Simulation summary

formula  symmetry  system  measured  theory  remark  result
Pt3Au on amorphous HfO2  -  -  -  r2SCAN with HSE06 band edges  a learned potential made the glass; doubtful  p-type SBH 2.81 eV
CoV4S8  P63/mmc  -  -  r2SCAN  -  EFG tensor eigenvalue V_zz for Co 6.87 ×10²¹ V/m²; EFG asymmetry (Co) 0.00; magnitude of the Co quadrupole coupling constant 69.8 MHz; highest nuclear quadrupole resonance frequency of cobalt 14.9 MHz
Ra4Au  Pm-3m  -  -  r2SCAN  -  EFG tensor eigenvalue V_zz for Au 0.00 ×10²¹ V/m²
Rb2LiRhF6  Fm-3m  -  -  HSE06  -  minimum optical phonon frequency ω_min at the Γ point (imaginary modes negative) 98.29 cm⁻¹
Hf2IrCu  P4/mmm  -  -  r2SCAN  -  spectral reflectance R(λ) at 450 nm 41 %; spectral reflectance R(λ) at 550 nm 52 %; spectral reflectance R(λ) at 633 nm 54 %; spectral reflectance R(λ) at 650 nm 55 %
LaSc2Ag  P4/mmm  -  -  r2SCAN  -  real relative permittivity (n² − k²) at 633 nm -1.9; ε_2 at 633 nm 20
UMoO6  P21/c  (100) surface  -  r2SCAN  -  surface energy γ 0.4 J/m²
Sc2TaNbO8  P2  neutral Nb self-interstitial, 24-atom cell, from the pure elements  -  PBEsol  -  E_f 3.4 eV
HfS2 on TiNBr  -  -  -  r2SCAN+rVV10 with HSE06 band edges  this method failed a lab check: barrier for holes  valence-band offset (TiNBr minus HfS2) -0.057 eV
CaIn2I4  C2/m  -  -  r2SCAN+rVV10  -  E_hull 33 meV per atom; cohesive energy E_c 2.96 eV atom⁻¹; crystal density 4.68 g/cm^3; energy of formation including the spin-orbit interaction -1.040 eV atom⁻¹
Ca2CuO2Br2  P4/mnc  -  -  r2SCAN+U+rVV10  -  interlayer sliding barrier 0.43 meV Å⁻²; sliding barrier ΔE_slide (larger value if there are two inequivalent gaps) 0.43 meV Å⁻²
HfV2Co  Pmn21  -  -  r2SCAN  the magnetic order is undecided  net magnetic moment μ 0.1 μB per atom
Bi2FeTiO6  P1  -  -  r2SCAN+U  -  bulk-to-shear modulus ratio 2.67; longitudinal sound velocity v_L 4.12 km s⁻¹; transverse sound velocity 2.06 km s⁻¹; mean acoustic wave velocity 2.31 km s⁻¹; Debye temp. 293 K; κ_min 0.83 W/(m·K)
BaSiN2  Cmce  substitutional Fe on the Si site  -  r2SCAN with HSE06 band edges  -  N_unpaired (q = +2) 2; N_unpaired (q = 0) 4; N_unpaired (q = -1) 5; N_unpaired (q = -2) 4
RbTaSI4  C2  -  -  HSE06+D3  -  volume 39 Å³/atom
CeCu2Ge2  I4/mmm  -  CeCu2Ge2 (I4/mmm): plasma energy = 5.28 eV (film, 295 K, FTIR transmission up to 7000 cm-1)  r2SCAN  -  bare intraband plasma frequency ħω_p 3.27 eV; first (lowest) plasmon energy 15.32 eV; opaque-surface solar absorptance α_sol 45 %; fraction of daylight transmitted by a 10-nm-thick film 26 %; avg. Im ε_inter for λ from 800 to 2500 nm 39
TlPaTiO5  C2/c  -  -  r2SCAN  -  K 73.7 GPa
MgAg2Ga  P63/mmc  -  -  r2SCAN  -  average Bader volume of Mg 6.8 Å3; average Bader volume of Ag 23.8 Å3; average Bader volume of Ga 18.8 Å3
CrCo6Ga5  Cmmm  -  -  r2SCAN+DMFT at 600 K with a fixed double counting  -  sensitivity of the electrical resistivity to a factor-of-ten decrease in the assumed scattering rate 21 %; S²σ (paramagnetic, DMFT, T = 600 K) 4.0 μW/(cm K²); κ_el (DMFT, PM phase, T = 600 K) 11.3 W/(m·K)
Sc2NpO6  P42/mnm  -  -  r2SCAN  -  E_hull 0.0 meV per atom; cohesive energy E_c 6.78 eV atom⁻¹; crystal density 6.12 g/cm^3; energy of formation including the spin-orbit interaction -3.537 eV atom⁻¹
GaSe  C2/m  -  -  r2SCAN+rVV10 and r2SCAN  -  α_e 0.380; electron-polaron binding energy E_b 11 meV; effective mass of the electron polaron 0.24 m_0; average LO phonon energy 29 meV
Ca2Ir3PtSn4  P-4m2  -  -  r2SCAN  -  spectral reflectance R(λ) at 450 nm 45 %; spectral reflectance R(λ) at 550 nm 54 %; spectral reflectance R(λ) at 633 nm 62 %; spectral reflectance R(λ) at 650 nm 62 %
Ca4NiCo3Si8O24  P1  -  -  r2SCAN+U  -  electron DOS mass m_de 31 m_0; conduction-band effective DOS at 300 K 4.4e+21 cm^-3; CB1–CB2 separation within the CBM spin channel 0.00 eV; hole mass 19 m_0; hole density-of-states effective mass 8.6 m_0; N_V (300 K) 6.3e+20 cm^-3
C2H3CuN4S  P21/c  -  -  r2SCAN+rVV10  -  rate of change of the band gap with pressure -43.1 meV/GPa; calculated hydrostatic deformation potential of the gap (dE_g/dlnV) 1.04 eV; calculated direct-gap volume deformation potential a_V 0.97 eV; K 24.0 GPa